Simulation summary

According to r2SCAN, trigonal CsCe(SeO₄)₂ (No. 147) has a volume of 20.3 Å³ per atom. At the PBEsol level, tetragonal Ba₂ScSnO₆ (No. 123) (P4/mmm order with 33% unlike pairs) shows a volume of 14.2 Å³ per atom. According to r2SCAN, triclinic Mg₂Ru₇O₁₈ (No. 2) has a volume of 11.5 Å³ per atom. At the PBEsol level, NbNi6Si (Pm-3m) shows a volume of 11.2 Å³ per atom. In the lab, CaTiF5 (C2/c) shows a volume of 14.94 Å³/atom (293 K, diffraction). At the SevenNet-0 (machine-learned potential) level, CaTiF5 (Immm) (remark: not the ground state) shows a volume of 15.8 Å³ per atom. According to r2SCAN, rhombohedral CaMgCu₂ (No. 166) has a volume of 20.7 Å³ per atom. At the r²SCANh level, Mg2Pt3O8 (P63mc) shows a volume of 11.3 Å³ per atom. According to r²SCAN+rVV10, trigonal W₂MoTe₂Se₄ (No. 156) has a volume of 22.9 Å³ per atom. At the MACE-MPA-0 (machine-learned potential) level, NbWMo2 (P4/mmm) shows a volume of 16.4 Å³ per atom. According to r2SCAN, monoclinic Y₈GaAl₂ (No. 12) has a volume of 28.1 Å³ per atom. At the r2SCAN level, hexagonal HfBe₂ (No. 191) shows a volume of 13.1 Å³ per atom. At the HSE12s+SOC level, Ta2MoO6 (P42/mnm) shows a volume of 11.5 Å³ per atom. According to r²SCAN+rVV10, monoclinic Mg₄SnSe₆ (No. 9) has a volume of 26.6 Å³ per atom. At the r2SCAN level, monoclinic Ta₂W₃Mo₂ (No. 12) shows a volume of 16.3 Å³ per atom. At the AM05 level, tetragonal PdNi₂Zn₃ (No. 123) shows a volume of 12.0 Å³ per atom. At the r2SCAN level, rhombohedral Ba₂CrTaS₆ (No. 166) shows a volume of 23.1 Å³ per atom. According to PBEsol, CdNbPd2 (P4/mmm) has a volume of 16.1 Å³ per atom. At the r2SCAN level, monoclinic MnPt₅ (No. 12) shows a volume of 15.1 Å³ per atom. According to r2SCAN, triclinic CsHg (No. 2) has a volume of 48.8 Å³ per atom. At the r2SCAN level, Li2CaMgBr4Cl2 (P1) (-2% uniaxial strain along [010]) shows a volume of 24.6 Å³ per atom. According to r2SCAN, rhombohedral LiCuTa₂O₆ (No. 146) has a volume of 10.8 Å³ per atom. According to AM05, cubic Ir₃GaC (No. 221) has a volume of 13.2 Å³ per atom. At the r2SCAN level, orthorhombic V₄CrAl₃ (No. 59) shows a volume of 14.3 Å³ per atom. At the MACE-MPA-0 (machine-learned potential) level, tetragonal MnFe₂Pt₂Pd₅ (No. 123) shows a volume of 14.8 Å³ per atom. At the PBEsol level, CaMn2As2 (P-3m1) (+2% biaxial strain in the (0001) plane) (remark: not the ground state) shows a volume of 18.6 Å³ per atom. At the HSE06 level, hexagonal Pt₂Zn (No. 194) shows a volume of 14.8 Å³ per atom. Experiment gives unstrained NpBr3 (P63/m) a volume of 29.73 Å³/atom (diffraction). According to HSE03, hexagonal neptunium(III) bromide (NpBr₃) (No. 176) (+2.4% biaxial strain in the (0001) plane) has a volume of 31.1 Å³ per atom. According to r2SCAN, hexagonal HfMn₆Ga₂Sn₄ (No. 191) has a volume of 17.8 Å³ per atom. At the SevenNet-0 (machine-learned potential) level, orthorhombic HfNi₅ (No. 65) shows a volume of 12.1 Å³ per atom. According to r2SCAN, Ge2Si3C2 (R3m) has a volume of 15.0 Å³ per atom. At the HSE06 level, monoclinic AgGePH₃I₂Br (No. 9) shows a volume of 28.5 Å³ per atom. Experimentally, Cs2MnBr4 (Pnma) has a volume of 38.27 Å³/atom (diffraction). At the r2SCAN level, Cs2MnBr4 (I4/mmm) (remark: not the ground state) shows a volume of 37.3 Å³ per atom.